Simulation summary

| Formula | Symmetry | Case | measured | Functional | Remark | Result |
|---|---|---|---|---|---|---|
| La3SnN | Pm-3m | - | - | DFT-r2SCAN | - | photon-energy span of the hyperbolic band 0.00 eV; chroma √(a*² + b*²) 3; L* 72; a* -3; b* 1; minimum plasma frequency over polarization directions 4.13 eV |
| BaPtSb | P63/mmc | - | - | r2SCAN+rVV10 | - | ⟨V_Bader⟩(Ba) 27.2 Å3; ⟨V_Bader⟩(Pt) 30.3 Å3; ⟨V_Bader⟩(Sb) 30.5 Å3 |
| NaInO2 | R-3m | - | - | DFT-r2SCAN | - | 5s orbital population per In atom (occupied states) 0.6; occupied In 5s band centre relative to the VBM -4.13 eV; 5p orbital population per In atom (occupied states) 0.8; occupied In 5p band centre relative to the VBM -2.44 eV; 2p orbital population per O atom (occupied states) 5.1; occupied O 2p band centre relative to the VBM -1.45 eV |
| Ca7TaSi2N9 | P21/m | - | - | DFT-r2SCAN | - | compression modulus 109 GPa |
| Al4C3(0001) covered by PbBrF(001) | - | - | - | r2SCAN+rVV10 | - | ideal work of separation 0.289 J m⁻²; smallest cross-interface atomic separation 3.10 Å; interface dipole potential 0.0146 eV |
| silver(I) nitrate | R-3c | - | - | DFT-r2SCAN | - | 4d orbital population per Ag atom (occupied states) 9.9; occupied Ag 4d band centre relative to the VBM -1.47 eV; 2p orbital population per N atom (occupied states) 1.8; occupied N 2p band centre relative to the VBM -8.91 eV; 2p orbital population per O atom (occupied states) 4.5; occupied O 2p band centre relative to the VBM -4.50 eV |
| NbBO4 | I41/amd | - | - | DFT-r2SCAN | - | formation energy per atom -2.80 eV/atom |
| W3VSe3Te5 | P3m1 | - | - | BEEF-vdW | - | calculated energy band gap 0.00 eV |
| C4H6CuO5 | Pmn21 | - | - | r2SCAN+rVV10 | - | ⟨V_Bader⟩(Cu) 10.0 Å3; ⟨V_Bader⟩(H) 4.5 Å3; ⟨V_Bader⟩(C) 6.8 Å3; ⟨V_Bader⟩(O) 15.0 Å3 |
| Cd2Si2AsP3 | C2 | - | - | DFT-r2SCAN | - | ω_max 497 cm-1; highest Γ-point LO phonon wavenumber 497 cm-1; first moment of the normalized phonon density of states 246 cm-1; Debye temperature from the mean phonon frequency 473 K; largest frequency gap in the phonon band structure 64 cm-1; zero-point vibrational energy 45.8 meV atom⁻¹ |
| Tl2Te3O7 | P-1 | - | - | r2SCANh | - | calculated energy band gap 3.73 eV |
| CaSnO3(001)–Ag(111) interface | - | - | - | r2SCAN+rVV10 with HSE06 band edges | - | Φ_Bn 0.86 eV |
| TiVO3 | R-3 | - | - | PBEsol+U | without LO-TO splitting | highest-frequency Γ mode without LO–TO splitting 619 cm-1 |
| NiPdSe2 | Pnnm | - | - | DFT-r2SCAN | - | mean atomic volume 17.1 Å³/atom |
| SeO2 | P212121 | at 1 GPa | SeO2 (P42/mbc) at ambient pressure: volume 14.58 Å³/atom (139 K, diffraction) | PET-OMAD-S+D3(BJ) (machine-learned potential) | - | mean atomic volume 13.3 Å³/atom |
| Y8CuAl2 | C2/m | - | - | DFT-r2SCAN | - | density of states at the Fermi level 0.86 per eV per atom |
| Ba2Pt4Zn3Sn | P-4m2 | - | - | DFT-r2SCAN | - | spectral width of the hyperbolic regime 0.00 eV; average interband contribution to Im(ε) in the 800–2500 nm range 29 |
| manganese(II) tungstate | P2/c | - | - | r2SCAN+U | - | Mn a-axis RMS displacement at 298 K 0.078 Å; Mn rms displacement from equilibrium along b, ⟨u_b²⟩^(1/2), at 298 K 0.088 Å; root mean square atomic displacement (Mn, ∥ c, 298 K) 0.081 Å; W a-axis RMS displacement at 298 K 0.069 Å; W rms displacement from equilibrium along b, ⟨u_b²⟩^(1/2), at 298 K 0.065 Å; root mean square atomic displacement (W, ∥ c, 298 K) 0.062 Å |
| lithium aluminum disulfide | I-42d | temperature: 300 | - | Boltzmann equation in r2SCAN | - | isotropic average of the lattice thermal conductivity tensor at 300 K (Boltzmann transport, r2SCAN meta-GGA) 20.97 W/m·K; minimum over directions of the r2SCAN lattice thermal conductivity (LTC) at 300 K 18.7 W/m·K; ratio of maximum to minimum directional lattice thermal conductivity at 300 K from the Boltzmann transport equation with the r2SCAN functional 1.36; average frequency-normalised phonon linewidth at 300 K (Boltzmann transport, r2SCAN) 0.79 %; r2SCAN BTE coherent share of κ_lat at 300 K 1.11 % |
| Zn2MnNbO6 | P1 | - | - | r2SCAN+U | - | electron band mass 1.20 m_e |
| ZnGeAs2(110) covered by InGaP2(100) [zincblende (110)] | - | - | - | r2SCAN+rVV10 | - | work of separation W_sep 1.79 J m⁻²; min. cross-interface atomic distance 2.32 Å; interface dipole energy 0.12 eV |
| Ba3Sr2CdO6 | C2 | - | - | DFT-HSE06 | - | mean distance d_avg of the 6 nearest atoms from the Cd site 2.628 Å |
| ZnInNS | R3m | - | - | r2SCAN+rVV10 | - | calculated energy band gap 0.35 eV |
| CaYPt2 | C2 | - | - | SevenNet-l3i5 (machine-learned potential) | - | mean atomic volume 22.7 Å³/atom |
| Ag4SnF10 | I4/m | - | - | DFT-r2SCAN | has imaginary modes; without LO-TO splitting | highest-frequency Γ mode without LO–TO splitting 496 cm-1 |
| Al2CS | P-4m2 | N on C's site | - | r2SCAN with HSE06 band edges | - | E(+1/0) - E_VBM 1.15 eV; E_CBM - E(+1/0) 0.04 eV |
| LaRh2Al10 | Cmcm | - | - | DFT-r2SCAN | - | compression modulus 117 GPa |
| C18H12F4 | P-1 | +2% uniaxial strain along [010], other dimensions held | - | non-SCC DFTB+LJ (tight binding) | - | calculated energy band gap 2.16 eV |
| CaAuAl | Pnma | - | - | DFT-r2SCAN | - | reflectance at 450 nm 56 %; reflectance at 550 nm 51 %; reflectance at 633 nm 52 %; reflectance at 650 nm 55 % |
| TaMoN | P4/nmm | - | - | DFT-r2SCAN | - | formation energy per atom -0.89 eV/atom |
| CaLa5Se6 | C2/m | - | - | r2SCAN+rVV10 | - | zz component of the Ca electric-field-gradient tensor in its principal axis system -0.02 ×10²¹ V/m² |
| NbAlB4 | P6/mmm | - | - | DFT-r2SCAN | - | density of states at the Fermi level 0.12 per eV per atom |